DFT results

## VOF (No. 1)
HSE results
calculated direct band gap: 2.39 eV
crystallographic density D_x: 4.41 g cm⁻³
energy above the lowest-energy combination of other phases: 56 meV atom⁻¹
observed: VOF (rutile, P42/mnm): density 4.46 g/cm³ (directly observed density)

## FrRbAt2O6 (Pm)
HSE results
calculated direct band gap: 2.99 eV
calculated energy gap including spin-orbit interaction: 2.07 eV
calculated direct gap E_g,dir with spin-orbit coupling included: 2.07 eV

## La₂(SeO₄)₃ (No. 15)
HSE results
calculated direct band gap: 6.19 eV
calculated energy gap including spin-orbit interaction: 6.19 eV

## KMnVTe₃ (No. 11)
HSE results
calculated direct band gap: 0.29 eV
calculated energy gap including spin-orbit interaction: 0.28 eV

## CsNaSeF₆ (No. 149)
HSE results
calculated direct band gap: 5.86 eV
calculated energy gap including spin-orbit interaction: 5.70 eV

## BaGd₂NiO₅ (No. 71)
HSE results
calculated direct band gap: 3.79 eV
calculated energy gap including spin-orbit interaction: 3.57 eV

## CuAlP₄ (No. 76)
HSE results
calculated direct band gap: 1.80 eV

## NH₄FeCl₃ (No. 1)
HSE results
calculated direct band gap: 3.49 eV

## RuIn3 (P42/mnm), on the r2SCAN structure
CAM-B3LYP results
calculated direct band gap: 3.21 eV

## HfTaN₃ (No. 62)
HSE results
calculated direct band gap: 0.53 eV

## Ruddlesden–Popper Sr₃V₂O₇
r²SCAN+U results
calculated direct band gap: 0.64 eV
calculated energy gap including spin-orbit interaction: 0.49 eV

## MgCdTeSe (No. 160)
HSE results
calculated direct band gap: 1.83 eV
calculated energy gap including spin-orbit interaction: 1.53 eV

## CsPbYBr₆ (No. 149)
HSE results
calculated direct band gap: 4.85 eV
calculated energy gap including spin-orbit interaction: 3.91 eV
calculated direct gap E_g,dir with spin-orbit coupling included: 3.91 eV

## C₄H₁₄F₆N₂O₆P₂U₂ (No. 14)
HSE results
calculated direct band gap: 3.37 eV

## LiAl₅Sb₄Te₂ (No. 5)
HSE results
calculated direct band gap: 1.99 eV

## C₂₁H₁₆N₂O (No. 9)
HSE results
calculated direct band gap: 2.24 eV
calculated energy gap including spin-orbit interaction: 2.24 eV

## C₁₃H₂₀N₂O (No. 2)
HSE results
calculated direct band gap: 5.29 eV
calculated energy gap including spin-orbit interaction: 5.29 eV

## MgHgBr2 (R-3m)
HSE results
calculated direct band gap: 3.07 eV
calculated energy gap including spin-orbit interaction: 2.50 eV
calculated direct gap E_g,dir with spin-orbit coupling included: 2.97 eV

## SnCF₈ (No. 113)
r²SCAN+rVV10 results
calculated direct band gap: 3.93 eV

## W2O3(PO4)2 (Pnnm)
HSE results
calculated direct band gap: 3.92 eV
calculated energy gap including spin-orbit interaction: 3.84 eV
calculated direct gap E_g,dir with spin-orbit coupling included: 3.90 eV

## Ba2FeV2O9 (P21/m)
HSE results
calculated direct band gap: 1.80 eV

## RbKSiS₃ (No. 12)
HSE results
calculated direct band gap: 3.92 eV
calculated energy gap including spin-orbit interaction: 3.84 eV

## CsRb₂Ge₂Br₇ (No. 12)
HSE results
calculated direct band gap: 1.60 eV
calculated energy gap including spin-orbit interaction: 1.55 eV

## FeCr₂O₄ (No. 141)
HSE results
calculated direct band gap: 2.72 eV
observed: FeCr2O4 (Fddd): band gap 2.5 eV (single crystal, 10 K, optical conductivity onset from reflectivity)